First-principles data

Mg6Y2La (P6/mmm)
functional: r²SCAN
spectral reflectance R(λ) at 450 nm: 63 %
spectral reflectance R(λ) at 550 nm: 65 %
spectral reflectance R(λ) at 633 nm: 66 %
spectral reflectance R(λ) at 650 nm: 66 %

Fe2GdBaO5 (Pmma)
functional: r2SCAN+U
me*: 1.20 mₑ

Sc2N (P-3m1)
functional: vdW-DF-cx
lowest optical-branch frequency at the BZ center (negative for an imaginary mode): 211.7 1/cm

MgGeAs2 (I-42d)
functional: HSE06 + spin-orbit coupling
intrinsic carrier concentration at 900 K: 2e+15 cm^-3

ordered YPd2Ge0.5Si1.5 (P-4m2)
functional: r²SCAN
real permittivity ε′ at 633 nm: -6.8
absorptive part ε2 of the complex permittivity for 633 nm light: 13

CaNa2GeCl6 (R3)
functional: PET-OMAD-S (machine-learned potential)
shear modulus (VRH average): 9.95 GPa
isotropic Young's modulus in the Voigt–Reuss–Hill (VRH) scheme: 26.67 GPa
single-crystal elastic constant C11: 39.60 GPa
single-crystal elastic constant C12: 22.16 GPa
single-crystal elastic constant C13: 22.53 GPa
single-crystal elastic constant C33: 36.97 GPa

Li8Cr (I4/mmm), on the lattice of CrAu8
functional: PBEsol+DMFT
largest paramagnetic-state d-shell local moment at long times: 4.710 Bohr magnetons
largest instantaneous d-shell magnetic moment: 4.742 Bohr magnetons

CoMoTeO6 (P21212), neutral Te vacancy, Te-rich
functional: r2SCAN+U+rVV10
unrelaxed defect formation energy: 9.35 eV
Δμ_tot: 2 Bohr magnetons

MoZnSr2O6 (I4/m), Tb_Sr
functional: r2SCAN with HSE06 band edges
remark: further charges may be stable
emission bandwidth at 300 K for hole capture by a center of charge 0: 0.59 eV

Sr2Ca6Ir (Fm-3m), (111) surface, 13.0 Å film
functional: HSE
remark: doubtful
density of states within about 0.2 eV of the Fermi energy: 0.667 states/eV per atom

Mn3Ca2O8 (C2/m)
functional: r2SCAN+U
thermal expansion coefficient along the a axis at 300 K: 7.6 ppm/K
thermal expansion coefficient along the b axis at 300 K: 8.0 ppm/K
lattice thermal expansion coefficient (1/c)(dc/dT) at 300 K: 5.7 ppm/K

MoTi2N3 (Immm)
functional: LAK
remark: doubtful: it includes the strain energy of another functional's geometry
enthalpy of formation: -1.3 eV atom⁻¹

CFN (I4mm), at 2 GPa
functional: HSE06+D3
calculated Eg (direct): 8.025 eV
median optical transition energy: 11.26 eV

CaSb2 (C2/m)
functional: r2SCAN+rVV10
K0: 41 GPa
expt.: CaSb2 (P21/m): bulk modulus 34.7 GPa (powder, synchrotron X-ray diffraction in a diamond anvil cell)

Li2Pd(OH)6·2H2O (P21/c)
functional: r2SCAN + spin-orbit coupling
VB spin splitting: 0.00 meV
valence-band spin-splitting constant: 0.00 eV Å
conduction band spin-splitting energy: 0.00 meV
conduction-band spin-splitting coefficient α: 0.00 eV Å

IrNi4Fe (Cmmm)
functional: r²SCAN
single-crystal elastic constant C11: 311 GPa
single-crystal elastic constant C12: 182 GPa
single-crystal elastic constant C13: 190 GPa
single-crystal elastic constant C22: 319 GPa
single-crystal elastic constant C23: 184 GPa
single-crystal elastic constant C33: 314 GPa

MgCdO2 (Pmmn)
functional: LDA
mean atomic volume: 11 Å³/atom

MoTi3N2 (Imm2)
functional: GGA-PBEsol
enthalpy of formation: -1.2 eV atom⁻¹

SrAg5Zn2 (Immm)
functional: r²SCAN
fraction of daylight transmitted by a 10-nm-thick film: 40 %
bandwidth of hyperbolic dispersion: 0.00 eV
interband ε2 averaged over 800–2500 nm: 42

Pt2BaS4 (P21/m)
functional: r²SCAN
energy above the hull (EAH): 0.0 meV per atom
cohesion energy: 4.65 eV atom⁻¹
D_calc: 6.87 g/cm³
heat of formation with spin-orbit effects included: -1.026 eV atom⁻¹

AlPtY (Pnma)
functional: r²SCAN
400–700 nm absorption cross section per volume of a sphere in water in the small-particle limit: 20 μm²/μm³
700–1350 nm absorption cross section per volume of a sphere in water in the small-particle limit: 5.5 μm²/μm³

Zn4HfSc3 (P4/mmm)
functional: r²SCAN
imaginary part of the interband dielectric function at 3 eV: 13
imaginary part of the interband dielectric function at 5 eV: 6.2

PrAlO3(11-20) on InP(110)
functional: r2SCAN+rVV10
work of separation W_sep: 0.874 J/m2
shortest interatomic distance across the interface: 2.16 Å
interface dipole (ID): -0.346 eV

Al16Ni9La2 (Immm)
functional: r²SCAN
mean Bader basin volume V_Bader of La: 21.1 Å^3
mean Bader basin volume V_Bader of Ni: 24.1 Å^3
mean Bader basin volume V_Bader of Al: 8.9 Å^3

Hg6TlSe4Br5 (I4/m)
functional: r2SCAN+rVV10
single-crystal elastic constant C16: -0.4 GPa

Co3Ge (P63/mmc)
functional: r²SCAN
mean Bader basin volume V_Bader of Co: 10.7 Å^3
mean Bader basin volume V_Bader of Ge: 13.0 Å^3

La2CoLiC (P4/mmm)
functional: r²SCAN
D_calc: 5.598 g/cm³
mean nearest-neighbour distance: 2.455 Å
unit cell dimension a: 5.385 Å
c lattice constant: 3.639 Å
average Li-site bond length (22 nearest neighbors): 3.739 Å

CuEu2S3 (Pnma)
functional: HSE
calculated spin-resolved band gap (one channel): 2.24 eV

SrRb2P2O6 (C2/m)
functional: r²SCAN
root mean square displacement (RMSD) of Rb along the crystallographic a axis at 298 K: 0.112 Å
rms vibrational amplitude of Rb in the b direction at 298 K: 0.115 Å
square root of the c-axis mean-square displacement (MSD) of Rb at 298 K: 0.154 Å
root mean square displacement (RMSD) of Sr along the crystallographic a axis at 298 K: 0.083 Å
rms vibrational amplitude of Sr in the b direction at 298 K: 0.082 Å
square root of the c-axis mean-square displacement (MSD) of Sr at 298 K: 0.083 Å

α-FeSi2 on GaP(110)
functional: r2SCAN with HSE06 band edges
remark: this method failed a lab check: a barrier's change between two contacts on one III–V crystal; this method failed a lab check: a barrier's change between two nitrides or other such compounds on Si or Ge
electron Schottky barrier: 1.11 eV
hole Schottky barrier: 1.12 eV

AuMgCa4 (F-43m)
functional: r²SCAN
1D u_rms(Ca) at 298 K: 0.150 Å
1D u_rms(Mg) at 298 K: 0.144 Å
1D u_rms(Au) at 298 K: 0.163 Å

SrYCr2O8 (F222)
functional: HSE
max abs(m) in Cr atomic spheres: 0.77 Bohr magnetons